LAK predicts that ordered In$_{0.5}$Al$_{0.5}$As$_{0.25}$Sb$_{0.75}$ (P3m1, No. 156) has a volume of 32.1 Å³/atom.
hybrid DFT (HSE06) predicts that Sc2Zr3Co2 (C2/m) (at 4.5 GPa) has a volume of 18.7 Å³/atom.
PET-MAD-S 1.6+D3(BJ) (machine-learned potential) gives AsAu$_{2}$PSe$_{8}$ (P1, No. 1) a volume of 28.8 Å³/atom.
Experiment gives AgGaTe2 (I-42d) a volume of 29.51 Å³/atom (diffraction). optB86b-vdW gives AgGaTe$_{2}$ (P$\bar{4}$m2, No. 115) a volume of 30.8 Å³/atom.
DFT (r2SCAN) predicts that Co$_{2}$Cu$_{8}$Pt (C2/m, No. 12) has a volume of 11.9 Å³/atom.
r2SCAN+D3(BJ) predicts that ordered InGaTe$_{2.5}$Se$_{0.5}$ (Cm, No. 8) has a volume of 31.2 Å³/atom.
DFT (r2SCAN) predicts that Hf2Co21B6 (Fm-3m) has a volume of 10.1 Å³/atom.
BEEF-vdW predicts that CoGa$_{5}$Ti (P4/mmm, No. 123) has a volume of 15.7 Å³/atom.